Simulation summary

trigonal SrMn2Sb2 (P-3m1)
functional: r2SCAN+rVV10
bulk over shear modulus: 1.69
longitudinal sound speed: 3.97 km/s
transverse sound speed: 2.28 km/s
mean sound speed: 2.53 km/s
Debye temperature: 249 K
minimum lattice thermal conductivity: 0.52 W/(m K)
experimental value: Debye temperature = 242.5 K (trigonal CaAl2Si2-type, calorimetric, heat capacity)